CaSiN2 (P212121)
functional: an estimate of Ce³⁺'s light (PBEsol ΔSCF and a learned potential's force constants, scaled to measurement)
estimated photon energy of 5d → 4f emission from trivalent cerium: 2.37 eV